Simulation summary

Compound & Symmetry & Case & Functional & Remark & Result & experiment \\
\hline
CsAl(SeO$_{4}$)$_{2}$ & P$\bar{3}$ & - & r2SCAN shifted to the HSE06 gap & - & direct absorption onset at α = 1 μm⁻¹ 6.42 eV; calculated absorption edge offset above E$_{g}$ 0.54 eV; direct absorption onset at α = 10 μm⁻¹ 6.91 eV; absorption coefficient at 589 nm from direct transitions 0.00 per μm; ideal solar cell efficiency for a 0.5 μm thick absorber with direct absorption only 0.0 % & - \\
Zr$_{4}$SnSbN$_{2}$ & P$\bar{6}$m2 & 121Sb Mössbauer spectrum & r2SCAN & - & δ$_{IS}$ (Sb, rel. to InSb) 0.83 mm/s; nuclear quadrupole coupling constant of antimony 5.26 mm/s; principal component of the electric field gradient at the antimony site -12.0 ×10²¹ V/m²; η of the EFG at Sb 0.00 & - \\
MoTe$_{2}$ (molybdenum ditelluride) & P$\bar{6}$m2 & Mo antisite on the Te site, 2g (0, 0, 0.24) & r2SCAN+rVV10 with HSE06 band edges & further charges may be stable & number of unpaired spins in charge state +2 0.00; number of unpaired spins in charge state 0 2; number of unpaired spins in charge state -1 1 & - \\
cubic CsCdCl3 & Pm-3m & - & PBEsol & - & calculated smallest direct gap 2.245 eV & CsCdCl3 (P63/mmc): optical gap = 4.75 eV (optical absorption) \\
Mg$_{2}$Au$_{3}$Zn$_{3}$ & Amm2 & - & PBEsol & - & B$_{0}$ 105 GPa & - \\
V$_{3}$BO & Cmcm & - & r2SCAN & - & mass per unit volume 5.87 g cm⁻³; E$_{compound}$ − E$_{competing}$ phases 121 meV/atom; cohesive energy E$_{c}$ 5.80 eV per atom; Fermi-level density of states 0.33 per eV per atom & - \\
RbScSnI$_{6}$ & P312 & - & r2SCAN+rVV10 shifted to the HSE06 gap & - & refractive index for 589 nm light polarised normal to the c axis 2.39; n$_{c}$(589 nm) 2.17 & - \\
Sr$_{2}$ZrRh$_{4}$Sb$_{3}$ & P$\bar{4}$m2 & - & r2SCAN & - & B$_{0}$ 108 GPa & - \\
SnGeO$_{3}$ & R$\bar{3}$ & conduction electrons & r2SCAN with spin–orbit coupling & - & maximum power factor per unit relaxation time (PF/τ) at room temperature 19 ×10¹⁰ W/(m K² s); maximum power factor per unit relaxation time (PF/τ) at 600 K 38 ×10¹⁰ W/(m K² s); maximum power factor per unit relaxation time (PF/τ) at 900 K 55 ×10¹⁰ W/(m K² s) & - \\
Sn(BF4)2 & C2/m & holes & r2SCAN with spin–orbit coupling & - & maximum power factor per unit relaxation time (PF/τ) at room temperature 14 ×10¹⁰ W/(m K² s); maximum power factor per unit relaxation time (PF/τ) at 600 K 25 ×10¹⁰ W/(m K² s); maximum power factor per unit relaxation time (PF/τ) at 900 K 31 ×10¹⁰ W/(m K² s) & - \\
Sr$_{2}$MnMoO$_{6}$ & C2/c & - & r2SCAN+U & - & minimum Mo–O interatomic distance 1.92 Å; minimum Mn–O interatomic distance 2.14 Å; minimum Sr–O interatomic distance 2.51 Å & - \\
Tl$_{3}$YU$_{2}$Se$_{6}$ & C2/m & - & r2SCAN+rVV10 & - & hull distance 12 meV/atom; cohesive energy E$_{c}$ 4.63 eV per atom; mass per unit volume 7.72 g cm⁻³; E$_{form}$ (SOC) -1.275 eV per atom & - \\
β-nickel pyrophosphate & - & - & r2SCAN+U & - & B$_{0}$ 150 GPa & - \\
Al$_{2}$Ga$_{2}$S$_{5}$Se & C2 & - & PBEsol & - & formation energy -0.79 eV per atom & - \\
BaYCuTe$_{2}$Se & Cmcm & La at the Ba position, growth conditions most conducive to defect formation & r2SCAN+rVV10 with HSE06 band edges & - & defect formation energy of the +1 charge state for E$_{F}$ at the valence band edge -0.17 eV; defect formation energy of the 0 charge state for E$_{F}$ at the valence band edge 1.07 eV & - \\
ZrMn$_{2}$Pt$_{9}$ & P4/mmm & - & r2SCAN & - & DOS at the Fermi level 0.73 per eV per atom & - \\
Y$_{2}$Te$_{3}$ (yttrium(III) telluride) & Immm & - & HSE06+D3 & - & formation energy -1.64 eV per atom & - \\
Mg6PdSb2 & P-62m & - & r2SCAN & - & dip position in the reflection spectrum 410 nm; dip reflectance 46 % & - \\
Sc$_{2}$HfCo$_{3}$ & P4/mmm & - & r2SCAN & - & minimum Hf–Co interatomic distance 2.69 Å; minimum Sc–Co interatomic distance 2.72 Å & - \\
tetragonal ErOCl & - & - & PBEsol & - & net magnetization 1.00 μB/atom & - \\
Ba$_{2}$YFe$_{3}$O$_{8}$ & P4/mmm & - & r2SCAN+U & - & B$_{0}$ 144 GPa & - \\
BiAlS$_{3}$ & Ama2 & - & HSE06 & - & calculated smallest direct gap 2.94 eV; calculated band gap in the presence of spin-orbit coupling 2.03 eV; calculated smallest direct gap including spin–orbit coupling (SOC) 2.34 eV & - \\
MgZn2Ga8 & C2/m & - & r2SCAN & - & average Bader volume of Mg 6.5 Å^3; average Bader volume of Zn 15.2 Å^3; average Bader volume of Ga 19.2 Å^3 & - \\
MgCdZn$_{3}$O$_{5}$ & R3m & - & HSE06 & - & calculated energy band gap 2.03 eV & - \\
Sr$_{2}$Eu(BO$_{3}$)$_{2}$ & C2/m & - & HSE06 & - & calculated energy band gap 1.30 eV & - \\
Mg$_{4}$TiNb$_{3}$N$_{8}$ & R$\bar{3}$m & - & r2SCAN & - & Ti 3d projected DOS at the Fermi level (states/eV per Ti atom) 0.70; Nb 4d projected DOS at the Fermi level (states/eV per Nb atom) 0.76; N 2p projected DOS at the Fermi level (states/eV per N atom) 0.14 & - \\
SrAg(HF2)F4 & P-1 & - & r2SCAN & - & principal component of the electric field gradient at the hydrogen site 0.74 ×10²¹ V/m²; η of the EFG at H 0.08; magnitude of C$_{Q}$(H) 0.051 MHz; highest pure quadrupole resonance frequency of hydrogen 0.039 MHz & - \\
HfNb2Fe & Cmcm & - & r2SCAN & - & elastic constant C$_{44}$ 81.8 GPa; elastic constant C$_{55}$ 57.4 GPa; elastic constant C$_{66}$ 17.0 GPa & - \\
AsOCl (arsenic oxychloride) & C2 & - & r2SCAN+rVV10 & - & hull distance 0.0 meV/atom; cohesive energy E$_{c}$ 3.54 eV per atom; mass per unit volume 3.27 g cm⁻³ & - \\
Cu2Cr3TaS8 & R-3m & (01-12) surface, ending in half a plane of Cu over CrTaS4 & r2SCAN & - & work function φ 4.68 eV & - \\
MnRh$_{4}$AuGa$_{2}$ & P4/mmm & - & r2SCAN & - & logarithmic volume derivative of the magnetic moment 0.47; bulk modulus (K) 200 GPa & - \\
Hf2Pd8P & Immm & - & r2SCAN & - & mean atomic volume 15.8 Å3/atom & - \\